At the PET-OMAD-S (machine-learned potential) level, ordered In0.25Al0.75N in P3m1, No. 156 (at a pressure of 4 GPa) shows a cell volume per atom of 11 Å3/atom.

At the DFT-r2SCAN level, ScIn4 in I4/m, No. 87 shows a cell volume per atom of 24 Å3/atom.

As measured, Ba2In2O5 (Ima2) has a volume of 16.97 Å³/atom (diffraction). At the DFT-r2SCAN level, Ba2In2O5 in C2/m shows a cell volume per atom of 17 Å3/atom.

According to DFT-PBEsol, PbGe2SeTe2 in I4/mmm, No. 139 has a cell volume per atom of 27 Å3/atom.

At the r2SCAN+rVV10 level, Zn2TiTe4 in P2 shows a cell volume per atom of 28 Å3/atom.

At the DFT-PBEsol level, LuPdAl in Pnma, No. 62 (-3% uniaxial deformation along [001]) shows a cell volume per atom of 18 Å3/atom.

At the DFT-r2SCAN level, CaAsS3 in P21/c, No. 14 shows a cell volume per atom of 24 Å3/atom.

At the DFT-PBEsol level, ordered Hg0.6Zn0.4S in Cm, No. 8 shows a cell volume per atom of 23 Å3/atom.

At the r2SCAN+U level, MnGeF6 in P21/c, No. 14 shows a cell volume per atom of 13 Å3/atom.

Experiment gives C4H7BrINS2 (Cc) at ambient pressure a volume of 14.56 Å³/atom (293 K, diffraction). At the rVV10 level, C4H7BrINS2 in Cc, No. 9 (at a pressure of 12 GPa) shows a cell volume per atom of 10 Å3/atom.

According to DFT-r2SCAN, YAs3O9 in Cc has a cell volume per atom of 16 Å3/atom.

Experimentally, BaSi2 (P-3m1) at ambient pressure has a volume of 25.20 Å³/atom (diffraction). According to DFT-r2SCAN, EuGe2-type BaSi2 (at a pressure of 0.5 GPa) has a cell volume per atom of 25 Å3/atom.